{"formula": "GdThAs2", "sg": "No. 166", "xc": "r2SCAN+rVV10", "theoretical band gap with spin-orbit coupling [eV]": 0.00}
{"formula": "Ba4Si3Br2", "sg": "No. 14", "xc": "r2SCAN+rVV10", "electron mass (along c) [m_e]": 0.98, "electron mass (along b) [m_e]": 10, "electron mass (normal to the bc plane) [m_e]": 25}
{"formula": "rutile SnO2", "sg": "P42/mnm", "case": "Nb on Sn's site next to a vacancy of O", "xc": "DFT (r2SCAN)", "lowest energy found relative to the nearest pair (charge +3, 3.61 Å apart) [eV]": -0.08, "lowest energy found relative to the nearest pair (charge +3, 3.81 Å apart) [eV]": 0.10, "lowest energy found relative to the nearest pair (charge +3, 4.26 Å apart) [eV]": -0.10, "lowest energy found relative to the nearest pair (charge +3, 4.67 Å apart) [eV]": 0.01, "lowest energy found relative to the nearest pair (charge +3, 4.83 Å apart) [eV]": -0.10}
{"formula": "beta-NaAlO2", "case": "hole carriers", "xc": "r2SCAN with spin–orbit coupling", "highest power factor over relaxation time (300 K) [×10¹⁰ W/(m K² s)]": 19, "highest power factor over relaxation time (600 K) [×10¹⁰ W/(m K² s)]": 24, "highest power factor over relaxation time (900 K) [×10¹⁰ W/(m K² s)]": 24}
{"formula": "a-B0.66Ba0.17Si0.17Ox", "xc": "r2SCAN+rVV10", "remark": "a learned potential made the glass", "electronic dielectric constant": 2.47, "static dielectric constant": 6.50}
{"formula": "Rb2HgBr3Cl", "sg": "Immm", "xc": "hybrid DFT (HSE06)", "theoretical least direct gap [eV]": 3.03, "theoretical band gap with spin-orbit coupling [eV]": 1.98, "theoretical least direct gap with spin-orbit coupling [eV]": 2.89}
{"formula": "Sr2Rh3Ga", "sg": "No. 166", "xc": "DFT (r2SCAN)", "mean Bader charge (Sr) [e]": 1.26, "mean Bader charge (Rh) [e]": -0.86, "mean Bader charge (Ga) [e]": 0.05}
{"formula": "Sc4As3Se", "sg": "Pm-3m", "xc": "DFT (r2SCAN)", "elastic constant (C11) [GPa]": 211, "elastic constant (C12) [GPa]": 33.5, "elastic constant (C44) [GPa]": 51.0}
{"formula": "cubic LaH2", "xc": "DFT (r2SCAN)", "mean interband ε2 from 800 to 2500 nm": 0.03}
{"formula": "InGaAs2(001) covered by YRh", "xc": "r2SCAN with HSE06 band edges", "remark": "this method failed its lab check", "electron barrier [eV]": -0.33, "hole barrier [eV]": 0.85}
{"formula": "MgScS2", "sg": "No. 166", "case": "spin-orbit: if heavy", "xc": "r2SCAN with the coupling to phonons", "Sommerfeld coefficient γ in r2SCAN, with any correction for spin-orbit coupling [mJ/(mol K²)]": 5.44}
{"formula": "Y3Ni3Ga8", "sg": "Cm", "xc": "DFT (r2SCAN)", "electrons per atom (filled shells, Ga 4p)": 2.2, "band centre from the Fermi level (filled shells, Ga 4p) [eV]": -3.38}
{"formula": "Cd4TeSeS2", "sg": "No. 121", "case": "hole carriers", "xc": "r2SCAN with spin–orbit coupling", "remark": "The undoped crystal's own electrons and holes change the coefficient by 10 μV/K or more up to 10¹⁸ per cm³ at 900 K, and the second set's often at heavier doping and lower temperature too. Those values hang on the gap, and on giving electrons and holes the same relaxation time. r2SCAN usually makes a gap too narrow. HSE06 gives these bands a gap of 1.44 eV", "Seebeck coefficient at 300 K (doping 1e+18 per cm³) [μV/K]": 454, "Seebeck coefficient at 300 K (doping 1e+19 per cm³) [μV/K]": 272, "Seebeck coefficient at 300 K (doping 1e+20 per cm³) [μV/K]": 140, "Seebeck coefficient at 300 K (doping 1e+21 per cm³) [μV/K]": 53}
{"formula": "Sr2TiRuO6", "sg": "P4/mmm", "case": "P4/mmm order with 33% unlike pairs", "xc": "hybrid DFT (HSE06)", "theoretical band gap [eV]": 0.00}
{"formula": "NiGeS", "sg": "Pca21", "xc": "DFT (r2SCAN)", "volume [Å³ per atom]": 14.8}
{"formula": "ScPd5As", "sg": "P4/mmm", "xc": "AM05", "volume [Å³ per atom]": 15.6}
{"formula": "HgSnS", "sg": "No. 156", "case": "hole carriers", "xc": "r2SCAN with spin–orbit coupling", "remark": "The undoped crystal's own electrons and holes change the coefficient by 10 μV/K or more up to 10¹⁹ per cm³ at 600 K and up to 10¹⁹ at 900 K, and the second set's often at heavier doping and lower temperature too. Those values, of which some even have their sign reversed, hang on the gap, and on giving electrons and holes the same relaxation time. r2SCAN usually makes a gap too narrow. HSE06 gives these bands a gap of 0.62 eV", "highest power factor over relaxation time (300 K) [×10¹⁰ W/(m K² s)]": 14, "highest power factor over relaxation time (600 K) [×10¹⁰ W/(m K² s)]": 29, "highest power factor over relaxation time (900 K) [×10¹⁰ W/(m K² s)]": 46}
{"formula": "PbGe14Si", "sg": "No. 156", "xc": "PET-OMat-S (machine-learned potential)", "lowest optical phonon at the zone centre (negative if imaginary) [cm⁻¹]": 24.21}
{"formula": "SrNb2O4", "sg": "No. 57", "xc": "r2SCAN with spin–orbit coupling", "undoped Seebeck coefficient (a, 900 K) [μV/K]": 203, "undoped Seebeck coefficient (c, 900 K) [μV/K]": 134}
{"formula": "GdPd3B", "sg": "Pm-3m", "xc": "MACE-MPA-0 (machine-learned potential)", "volume [Å³ per atom]": 16.2, "measured": "volume = 14.25 Å³/atom (diffraction)"}
{"formula": "La2Zr2O7", "sg": "No. 12", "case": "+3% (001) biaxial strain, out-of-plane dimension fixed", "xc": "hybrid DFT (HSE06)", "theoretical band gap [eV]": 5.56}
{"formula": "Bi3InTa4O16", "sg": "P1", "case": "holes", "xc": "HSE06 with spin–orbit coupling", "Seebeck coefficient at 900 K (doping 1e+18 per cm³) [μV/K]": 733, "Seebeck coefficient at 900 K (doping 1e+19 per cm³) [μV/K]": 534, "Seebeck coefficient at 900 K (doping 1e+20 per cm³) [μV/K]": 335, "Seebeck coefficient at 900 K (doping 1e+21 per cm³) [μV/K]": 131}
{"formula": "CsBrO3", "sg": "R3m", "xc": "DFT (r2SCAN)", "remark": "signs depend on the cell's orientation", "piezoelectric stress coefficient (e15) [C/m²]": -0.22, "piezoelectric stress coefficient (e22) [C/m²]": 0.07, "piezoelectric stress coefficient (e31) [C/m²]": -0.13, "piezoelectric stress coefficient (e33) [C/m²]": -0.29}
{"formula": "La4TeSe3S2", "sg": "No. 6", "xc": "rVV10", "formation energy [eV per atom]": -1.88}